Ca2CuO4 [I4/mmm]
functional: r2SCAN
lowest optical phonon at the zone centre (negative if imaginary): 145.7 cm⁻¹

C$_{13}$H$_{11}$ClN$_2$O$_2$ [P$\bar{1}$, triclinic]
functional: r²SCAN+rVV10 shifted to the HSE06 gap
refractive index at 589 nm (at 44° from c): 1.58
refractive index at 589 nm (at 36° from b): 2.06
refractive index at 589 nm (at 44° from a): 2.58

junction between InAs$_{1-x}$P$_x$ (x = 0.25) and GaP$_{1-x}$Sb$_x$ (x = 0.5) (substrate: InP(001))
functional: HSE06 with spin–orbit coupling
electron barrier from the first layer into the second: 0.753 eV
hole barrier from the first layer into the second: -0.256 eV
calculated first layer's gap: 0.570 eV
calculated second layer's gap: 1.07 eV

AlGeO$_3$ [P$\bar{3}$1m, trigonal], Ge vacancy
functional: r²SCAN with HSE06 band edges
unpaired electrons (charge +1): 1
unpaired electrons (charge -2): 0.00
unpaired electrons (charge -3): 1

Li3W2N4 [P-6m2]
functional: r2SCAN
density: 8.98 g/cm³
energy above competing phases: 75 meV/atom
cohesive energy: 5.19 eV/atom
states at Fermi level: 0.17 per eV per atom

Al$_3$BC$_3$ [P6$_3$cm, hexagonal]
functional: r2SCAN
elastic constant (C11): 301 GPa
elastic constant (C12): 107 GPa
elastic constant (C13): 59.8 GPa
elastic constant (C33): 378 GPa
elastic constant (C44): 29.2 GPa

V$_4$MgO$_{10}$ [P$\bar{1}$, triclinic]
functional: r²SCAN+U
magnetic moment: 0.00 μB/atom

Ir$_4$LaGe$_6$ [I$\bar{4}$2m, tetragonal]
functional: r2SCAN
interband ε2 (0.5 eV): 21
interband ε2 (0.75 eV): 12
interband ε2 (1 eV): 9.1
interband ε2 (1.25 eV): 9.8
interband ε2 (1.5 eV): 9.1
interband ε2 (2 eV): 11

Sr$_2$NO$_6$H$_3$ [P$\bar{6}$2m, hexagonal], p-type carriers
functional: HSE06 with spin–orbit coupling
remark: The holes are so heavy that they may hop rather than move in bands, which the calculation assumes
Seebeck coefficient at 300 K (doping 1e+18 per cm³): 789 μV/K
Seebeck coefficient at 300 K (doping 1e+19 per cm³): 591 μV/K
Seebeck coefficient at 300 K (doping 1e+20 per cm³): 393 μV/K
Seebeck coefficient at 300 K (doping 1e+21 per cm³): 198 μV/K

Lu2ZnO4 [C2/m]
functional: r2SCAN
rms displacement at 298 K (Lu, a): 0.068 Å
rms displacement at 298 K (Lu, b): 0.062 Å
rms displacement at 298 K (Lu, c): 0.067 Å
rms displacement at 298 K (Zn, a): 0.076 Å
rms displacement at 298 K (Zn, b): 0.120 Å
rms displacement at 298 K (Zn, c): 0.075 Å

hcp Au [P63/mmc]
functional: LDA
remark: without LO-TO splitting
highest zone-center phonon: 179 cm-1

MgNiAu6 [P4/mmm]
functional: r2SCAN
unscreened plasma energy of free electrons: 5.92 eV
least unscreened plasma energy over polarisations: 5.69 eV
plasmonic quality −ε1/ε2 at 633 nm: 1.1
sunlight absorbed by an opaque piece: 27 %
daylight through a 10 nm film: 35 %
width of hyperbolic range: 0.00 eV

Ta$_2$MnSe$_6$ [C2/m, monoclinic]
functional: r²SCAN+rVV10
site moments (Mn): 3.39 μB
site moments (Ta): 0.16 μB

Rh2CdHg3 [Cmmm]
functional: LDA
density of states within about 0.2 eV of the Fermi level: 0.361 states/eV per atom

WTa [P2$_1$/m, monoclinic]
functional: r2SCAN
electron phonon coupling lambda: 0.43
three lowest branches share of lambda: 39 %
superconducting temperature: 0.45 K
superconducting temperature anisotropic: 0.53 K
superconducting temperature by McMillan's formula: 0.54 K
superconducting temperature by Allen and Dynes formula: 0.55 K

InCuSrS$_3$ [P2$_1$/m, monoclinic], antisite In on the Cu sublattice
functional: r²SCAN with HSE06 band edges
unpaired electrons (charge +2): 0.00
unpaired electrons (charge +1): 1
unpaired electrons (charge 0): 0.00

Al$_6$ZnTi [P4/mmm, tetragonal]
functional: r2SCAN
electrons per atom (filled shells, Ti 3d): 3.2
band centre from the Fermi level (filled shells, Ti 3d): -1.53 eV
electrons per atom (filled shells, Zn 3d): 9.9
band centre from the Fermi level (filled shells, Zn 3d): -7.86 eV
electrons per atom (filled shells, Al 3p): 2.3
band centre from the Fermi level (filled shells, Al 3p): -4.06 eV

In2Ge2O7 [Fd-3m], Co substituting for In, 1 in 8
functional: PBEsol
substitution energy: 3.38 eV

WCaBa$_2$O$_6$ [I4/m, tetragonal], K at the Ba position
functional: DD-RSH-CAM
transition level above valence band (+1/0): 1.69 eV
transition level below conduction band (+1/0): 3.89 eV
transition level above valence band (0/-1): 1.83 eV
transition level below conduction band (0/-1): 3.75 eV

V8Au [I4/mmm]
functional: r2SCAN
volume: 13.7 Å³/atom

Au$_3$Zr$_2$Mg, (101)-oriented film, ~12 Å thick ({301} of the parent tetragonal lattice), outermost Au replaced by Ag
functional: vdW-DF-C09
density of states within about 0.2 eV of the Fermi level: 0.770 states/eV per atom

huanzalaite (WMgO$_4$)
functional: r²SCAN, of the electrons alone, at long wavelengths
birefringence: 0.210
refractive index: 2.025
experimental value: refractive index = 1.988 (at 633 nm, least principal value, prism coupler)

NiCo$_2$Si$_2$ [Pmma, orthorhombic]
functional: r2SCAN
site moments (Ni): 0.07 μB

MnBaPF [P4/nmm, tetragonal]
functional: r²SCAN with spin–orbit coupling
magnetic anisotropy constant: 0.28 MJ/m³
magnetic anisotropy energy: 0.15 meV per magnetic atom

MnMg$_4$STe$_4$ [I$\bar{4}$, tetragonal], (100) surface, 9.8 Å slab
functional: r2SCAN
remark: doubtful: it includes the strain energy of another functional's geometry
surface energy: 0.68 J/m2

InCu$_2$F$_8$ [I422, tetragonal]
functional: r2SCAN
unscreened plasma energy of free electrons: 1.06 eV
least unscreened plasma energy over polarisations: 0.91 eV
lowest plasmon: 0.95 eV
width of clear window above plasmon: 1.09 eV
sunlight absorbed by an opaque piece: 90 %
daylight through a 10 nm film: 92 %

Y2AgBiO6 [R3]
functional: r2SCAN
distance to the next valence band: 0.10 eV

BaMg2AgAu [I4mm]
functional: r2SCAN
states at the Fermi level per eV per atom of its element (Ba 5d): 0.79
states at the Fermi level per eV per atom of its element (Ag 4d): 0.031
states at the Fermi level per eV per atom of its element (Au 5d): 0.046

Pd$_2$B [Pnnm, orthorhombic], (110) surface, 10.4 Å slab
functional: MGGAC
density of states within about 0.2 eV of the Fermi level: 0.274 states/eV per atom

AuPt$_2$ [I4/mmm, tetragonal]
functional: r2SCAN
electrons per atom (filled shells, Pt 5d): 9.0
band centre from the Fermi level (filled shells, Pt 5d): -2.96 eV
electrons per atom (filled shells, Au 5d): 9.7
band centre from the Fermi level (filled shells, Au 5d): -4.23 eV

C$_8$H$_{14}$S$_4$ [P$\bar{1}$, triclinic]
functional: r²SCAN+rVV10 shifted to the HSE06 gap
refractive index at long wavelengths: 1.81
electronic permittivity: 3.27
refractive index at 589 nm: 1.84
birefringence at long wavelengths: 0.101
birefringence at 589 nm: 0.108
Abbe number: 39

PbSO4 [Pnma]
functional: r2SCAN
remark: has imaginary modes; without LO-TO splitting
highest zone-center phonon: 1247 cm-1
experimental value: highest zone-centre phonon = 1157 cm⁻¹ (Raman)